* RbTlCuCl4 in P21/m: hybrid DFT (HSE06) theoretical direct gap E_g^dir 2.21 eV, theoretical band gap including spin-orbit coupling 2.14 eV
* FeCuZn in I4mm: DFT (r2SCAN) Re ε_r at 633 nm wavelength -8.1, imaginary relative permittivity (2nk) at 633 nm 11
* Be3CaO4 in Ama2: hybrid DFT (HSE06) theoretical direct gap E_g^dir 5.91 eV, density 2.83 g/cm3, energy above the convex hull of competing phases 55 meV per atom
* TaMn2Ba3O9 in C2/m: hybrid DFT (HSE06) magnitude of the largest Mn magnetic moment within atomic spheres 3.11 μB, magnitude of the largest O magnetic moment within atomic spheres 0.18 μB
* Na3SiO3NH2 in P-1: DFT (r2SCAN) density 2.50 g/cm3, energy above the convex hull of competing phases 5 meV per atom, atomization energy per atom 4.30 eV/atom
* Fe3Al (110) on a cubic GaN (110) substrate: r²SCAN+rVV10 closest atomic contact across the interface 1.92 angstrom, interfacial dipole shift 0.23 eV
* MgCaSe2 in R-3m: DFT (r2SCAN) ω_LO,max 303 1/cm
* chalcopyrite silver indium selenide, hole carriers: HSE06 with spin–orbit coupling S (600 K, doping 1e+18 cm⁻³) 578 μV/K, S (600 K, doping 1e+19 cm⁻³) 384 μV/K, S (600 K, doping 1e+20 cm⁻³) 213 μV/K, S (600 K, doping 1e+21 cm⁻³) 95 μV/K
* ordered BeCdS1.5Se0.5 in P3m1: PET-OMat-S (machine-learned potential) Hill-averaged shear modulus G_H 25.27 GPa, Young's modulus (Voigt–Reuss–Hill average) 66.49 GPa, elastic tensor component C11 81.03 GPa, elastic tensor component C12 42.19 GPa, elastic tensor component C13 39.51 GPa, elastic tensor component C33 154.8 GPa
* SiO2, S migration by the vacancy mechanism, α-quartz, on O's site, paired with a vacancy of O, charge 0: RPA+ on r²SCAN's orbitals (remark: At the highest saddle the closed shell isn't the lowest electronic state; this method missed its lab check) migration barrier along [0 0 1] 5.03 eV
* InScSrBr6 in P-31c: r²SCAN+rVV10 zz component of the Br electric-field-gradient tensor in its principal axis system 11.8 ×10²¹ V/m², Br quadrupolar asymmetry parameter η_Q 0.80, unsigned quadrupole coupling constant (QCC) of Br 88.1 MHz, highest Br NQR frequency 48.5 MHz
* Pb2SrSe3 in Immm: revTPSS harmonic mean of the directional hole effective masses 0.267 m_0
* triclinic cobalt metavanadate: r²SCAN+U r.m.s. amplitude of vibration of oxygen parallel to the a axis at 298 K 0.089 angstrom, rms displacement u_rms of O along [010] at T = 298 K 0.087 angstrom, O c-axis RMS displacement at 298 K 0.086 angstrom
* AuTi3O in Cmcm: DFT (r2SCAN) single-crystal elastic constant C11 272 GPa, single-crystal elastic constant C12 128 GPa, single-crystal elastic constant C13 120 GPa, single-crystal elastic constant C22 255 GPa, single-crystal elastic constant C23 131 GPa, single-crystal elastic constant C33 307 GPa
* Sn2TiO6 in P-31c: hybrid DFT (HSE06) theoretical VBM–CBM gap 4.12 eV
* FeCr4Ti9 in P6_3/mmc: DFT (r2SCAN) magnetization 0.16 T, spin polarization P at the Fermi energy -38 %
* calcite-type indium borate: r²SCAN+rVV10 density 5.54 g/cm3, atomization energy per atom 5.84 eV/atom
* magnesium oxide (MgO) in P3m1, with the lattice vectors of ZnO: SevenNet-0 (machine-learned potential) (remark: without LO-TO splitting) highest-frequency Γ mode without LO–TO splitting 593 1/cm; vs experiment: unstrained MgO (rocksalt, Fm-3m): highest zone-centre phonon 396 cm⁻¹ (single crystal, 300 K, infrared spectroscopic ellipsometry)
* GaPd3La in Imma: DFT (r2SCAN) volume-normalized absorption cross section of a small nanosphere in water (400–700 nm) 18 μm²/μm³, volume-normalized absorption cross section of a small nanosphere in water (700–1350 nm) 5.6 μm²/μm³
* ScBi7Ge8Te20 in P3m1: r²SCAN+D4 theoretical VBM–CBM gap 0.95 eV
* Al3In2RhLa3 in P-62m: DFT (r2SCAN) formation energy from the elements -0.66 eV/atom
* Th3As4 in R-3m: DFT-LDA mean density of states in a window of roughly ±0.2 eV centred on E_F 0.347 states/eV per atom
* RuIr3O8 in Immm, under uniaxial strain of +3% in the [100] direction: hybrid DFT (HSE06) mean density of states in a window of roughly ±0.4 eV centred on E_F 0.338 states/eV per atom, strain energy per atom 15.55 meV per atom, stress along the uniaxial loading direction (positive for tension) 16.35 GPa
* ordered Hf0.25Ti0.75C in Pm-3m: DFT (r2SCAN) average QTAIM charge of Hf 2.04 e, average QTAIM charge of Ti 1.79 e, average QTAIM charge of C -1.85 e
* Mo3NbC2N2 in P-6m2: DFT-LDA mean density of states in a window of roughly ±0.4 eV centred on E_F 0.271 states/eV per atom
* TiSnPt2S8 in P3m1, neutral Pt vacancy (site 2 of 2), 36-atom cell, from the pure elements: optB88-vdW (remark: doubtful: it includes the strain energy of another functional's geometry) energy of formation 4.38 eV
* GaGe8As in Imm2, temperature: 300: DFT (r2SCAN) lattice thermal conductivity along the c axis at 300 K (BTE, r2SCAN) 40.30 W/mK, r2SCAN isotope effect P = (κ_pure − κ_nat)/κ_nat on the lattice thermal conductivity at 300 K 8.6 %
* pyrochlore iridate Ir2Lu2O7: DFT (r2SCAN) ħω_p 1.59 eV, √⟨v_F²⟩ 2.15 ×10⁵ m/s, ρ_0λ product 43.2 ×10⁻¹⁶ Ω m², spin polarization of the current -100 %
* Heusler MnCo2Si in Fm-3m, dilute Ti impurity: DFT (r2SCAN) (remark: it replaces Mn) enthalpy of dissolution per solute atom at saturation -0.05 eV, solute misfit volume 3.4 Å³ per solute atom, impurity moment μ_imp -0.3 μB
* CuNi2Zr in I4/mmm, (100) surface plane, 7.6-Å-thick slab: hybrid DFT (HSE06) (remark: doubtful: it includes the strain energy of another functional's geometry) surface formation energy 2.11 J/m2
* ZnPt6Rh2 in C2/m: DFT (r2SCAN) magnetic moment at the Rh site 0.69 μB
* Sn3Ni4Sb in Pmm2, (001) surface plane, Sb termination above 2 Ni: DFT (r2SCAN) vacuum work function 4.72 eV